Computed values

SiSeBr (P2/m); r2SCAN+rVV10; mean atomic volume 28.7 Å³/atom
SnGeSTe (Pm); r2SCAN+rVV10; mean atomic volume 26.5 Å³/atom
LaIrO3 (Pnma); r2SCAN meta-GGA; mean atomic volume 12.7 Å³/atom
Sm2Mn3Cu9P7 (P-6); r2SCAN meta-GGA; mean atomic volume 14.3 Å³/atom; vs measured: volume = 14.62 Å³/atom (173 K, diffraction)
LiIn2AsS2 (I-4m2); PET-OMat-S (machine-learned potential); mean atomic volume 25.4 Å³/atom
skutterudite LaRu4Sb12, +0.75% uniaxial strain along [001]; r2SCAN meta-GGA; mean atomic volume 24.0 Å³/atom
Cd2NF (I41/amd); MS0; mean atomic volume 15.1 Å³/atom
Ta7Ru6B8 (P6/m); r2SCAN meta-GGA; mean atomic volume 11.6 Å³/atom
HgF (mercurous fluoride) (I4/mmm), at 2 GPa; HSE06+D3; mean atomic volume 18.1 Å³/atom; vs measured: HgF (I4/mmm) at ambient pressure: volume = 18.25 Å³/atom (diffraction)
Mg2In4AlZnSn4 (I222), -1% biaxial strain in the (010) plane; r2SCAN meta-GGA; mean atomic volume 24.5 Å³/atom
Rb2BaCr3F12 (R-3m); r2SCAN+U; mean atomic volume 16.0 Å³/atom
HfZrTi2As2 (I4mm); r2SCAN meta-GGA; mean atomic volume 17.5 Å³/atom